First-principles data

Calculations on MgZn4O5 (P21) with r2SCAN+rVV10 yield a cell volume per atom of 11.7 Å³/atom.

Calculations on Ti2Ga (P63/mmc) with vdW-DF3-opt2 yield a magnetic moment of 0.00 μB/atom.

Calculations on Gd4PtSi3 (Pm) with DFT-r2SCAN yield a heat of formation of -0.92 eV/atom.

With DFT-r2SCAN, we obtain for HfCrCo4 (F-43m) an ω_p of 3.58 eV, an rms electron group velocity at E_F of 2.26 ×10⁵ m/s, a ρ_0 × λ of 9.37 ×10⁻¹⁶ Ω m² and a spin polarization of the current of -14 %.

Calculations on C14H8N2O6U (P-1) with r2SCAN+rVV10 (remark: without LO-TO splitting) yield a highest Γ-point phonon frequency of 3207 cm-1.

Calculations on KNaSbAsF10 (P1) with derived from HSE06, and from the study of self-trapping (r2SCAN+rVV10, with the carrier's self-interaction removed), with any spin-orbit correction yield a calculated energy gap, corrected for any spin-orbit coupling, minus the depth of the self-trapped hole (STH) state measured from the VBM of 1.57 eV.

With r2SCAN+rVV10 with HSE06 band edges, we obtain for monolayer SnS2 stacked on monolayer In2Se3-tet a conduction band offset (top layer relative to the bottom layer) of -0.906 eV.

Calculations on CuO (P42/mmc) with DFT-r2SCAN yield a magnitude of e²qQ/h at the O site of 0.371 MHz and a max. NQR freq. (O) of 0.101 MHz.

With DFT-r2SCAN, we obtain for YMnC (P42/nnm) a cell volume per atom of 16.6 Å³/atom.

With HISS, we obtain for WV2IrO8(100) (Imm2) (thickness t = 9.8 Å) a magnetic moment of 0.19 μB/atom.

Calculations on C14H16N2O2 (P21) with r2SCAN + SOC yield a r2SCAN band gap with spin-orbit coupling of 3.43 eV.

With r2SCAN+rVV10, we obtain for a-N40Si35H25 (mass density 2.062 g cm⁻³) (remark: a learned potential made the glass) a mean Born effective charge (BEC) on hydrogen atoms of -0.27 e, a mean Born effective charge (BEC) on nitrogen atoms of -2.24 e and a mean Born effective charge (BEC) on silicon atoms of 2.75 e.

With DFT-r2SCAN, we obtain for Fe2HfSb (Fm-3m) an imaginary part of the dielectric constant due to interband transitions at 0.5 eV of 30, an imaginary part of the dielectric constant due to interband transitions at 0.75 eV of 26, an imaginary part of the dielectric constant due to interband transitions at 1 eV of 22, an imaginary part of the dielectric constant due to interband transitions at 1.25 eV of 19, an imaginary part of the dielectric constant due to interband transitions at 1.5 eV of 17 and an imaginary part of the dielectric constant due to interband transitions at 2 eV of 14.

Calculations on the (010) surface of GaAl2AsSb2 (Cm) (8.5 Å film) with DFT-HSE06 yield a mean NN distance of 2.514 Å, a distance between the top and bottom atomic planes of the slab of 7.048 Å and a closest atom–atom distance of 2.425 Å.

With DFT-r2SCAN, we obtain for YNi2Al3 (P6/mmm) an average Y Bader charge of 1.67 e, an average Ni Bader charge of -2.51 e and an average Al Bader charge of 1.11 e.

Calculations on Ba2Pd4ZnIn3 (P-4m2) with DFT-r2SCAN yield a magnitude of e²qQ/h at the Zn site of 12.5 MHz and a max. NQR freq. (Zn) of 3.75 MHz.

Calculations on Cu2CdSnTe4 (I-42m) with HSE06 with spin-orbit coupling yield an offset of the lowest direct bandgap above the fundamental bandgap (HSE06 hybrid functional with spin–orbit interaction) of 0.00 eV and an E_g(HSE06) − E_g(HSE06+SOC) of 0.24 eV.

Calculations on Ag2Au3Zn6 (Cmmm) with DFT-r2SCAN yield a 4d-projected electron count per Ag site in the occupied bands of 9.8, a silver 4d band centre (filled states only, Fermi level at zero) of -5.54 eV, a 5d-projected electron count per Au site in the occupied bands of 9.8, a gold 5d band centre (filled states only, Fermi level at zero) of -4.85 eV, a 3d-projected electron count per Zn site in the occupied bands of 10 and a zinc 3d band centre (filled states only, Fermi level at zero) of -7.76 eV.

With r2SCAN+U shifted to the HSE06 gap, we obtain for AcAl2CrO6 (C2/c) a direct optical absorption onset E_onset at 1 μm⁻¹ of 4.73 eV, a calculated absorption threshold measured from the band-gap energy of 0.11 eV, a direct optical absorption onset E_onset at 10 μm⁻¹ of 6.47 eV, an α at 589 nm (direct transitions only) of 0.00 per μm and an ideal solar conversion efficiency of a 0.5 micron thick PV cell without phonon-assisted absorption of 0.0 %.

With DFT-r2SCAN, we obtain for CuZn7 (P-6m2) a compression modulus of 106 GPa.

With DFT-r2SCAN, we obtain for Nb3Ru5Co4 (Pmmm) a compression modulus of 272 GPa.

With r2SCAN with HSE06 band edges, we obtain for a Nb vacancy defect (Vac(Nb)) in Sr2NbN3 (C2/c) (in the growth environment that most promotes this defect) a formation energy (E_F = E_g/2) of 3.37 eV.

With DFT-r2SCAN, we obtain for Pb4As2O (I4mm) a cell volume per atom of 26.5 Å³/atom.

Calculations on ScCoRhIn (F-43m) with DFT-r2SCAN yield a shortest Co–In bond length of 2.75 Å, a shortest Sc–Co bond length of 2.75 Å and a shortest Sc–Rh bond length of 2.75 Å.

With DFT-r2SCAN, we obtain for Rb2ScSi4O10F (P21/m) a cell volume per atom of 14.7 Å³/atom. As measured, it has a volume of 14.59 Å³/atom (298 K, diffraction).

Calculations on Fm-3m Au(111) on F-43m ZnS(110), fit 2 with r2SCAN+rVV10 (remark: this method failed a lab check: work of separation) yield a work of separation of 0.786 J/m².

Calculations on CdFe2PaO6 (P1) with r2SCAN+U yield an energy above the convex hull of 83 meV/atom, a ρ of 7.38 g/cm³ and a ΔH_f (incl. SOC) of -2.328 eV/atom.

With r2SCAN + SOC, we obtain for electrons in the conduction band of CaPdP2O7 (Imma) (remark: The undoped crystal's own electrons and holes change the coefficient by 10 μV/K or more up to 10¹⁹ per cm³ at 600 K and up to 10²⁰ at 900 K, and the second set's often at heavier doping and lower temperature too. Those values, of which some even have their sign reversed, hang on the gap, and on giving electrons and holes the same relaxation time. r2SCAN usually makes a gap too narrow. HSE06 gives these bands a gap of 2.38 eV) a S (600 K, doping 1e+18 cm⁻³) of 147 μV/K, a S (600 K, doping 1e+19 cm⁻³) of -513 μV/K, a S (600 K, doping 1e+20 cm⁻³) of -343 μV/K and a S (600 K, doping 1e+21 cm⁻³) of -144 μV/K.

Calculations on electrons in the conduction band of AuAsO4 (C2/c) with HSE06 + SOC yield a S (300 K, doping 1e+18 cm⁻³) of -700 μV/K, a S (300 K, doping 1e+19 cm⁻³) of -502 μV/K, a S (300 K, doping 1e+20 cm⁻³) of -310 μV/K and a S (300 K, doping 1e+21 cm⁻³) of -150 μV/K.

With r2SCAN with HSE06 band edges, we obtain for Au on InAlP2(110) (remark: this method failed a lab check: a barrier's change between two contacts on one III–V crystal; this method failed a lab check: a barrier's change between two nitrides or other such compounds on Si or Ge) an n-type SBH of 1.38 eV and a p-type SBH of 0.856 eV.

Calculations on PdCu3Au7 (P3m1) with DFT-r2SCAN yield a L* value of 82, a CIELAB a* of 2, a colour coordinate b* of 5 and a CIE 1976 a,b chroma of 5.

Calculations on CdP2 (Pna21) with DFT-r2SCAN (remark: signs depend on the cell's orientation) yield an electro-optic coefficient r42 of 1.52 pm/V, an electro-optic coefficient r33 of 1.08 pm/V, an electro-optic coefficient r23 of 0.86 pm/V, an electro-optic coefficient r51 of -0.68 pm/V and an electro-optic coefficient r13 of -0.55 pm/V.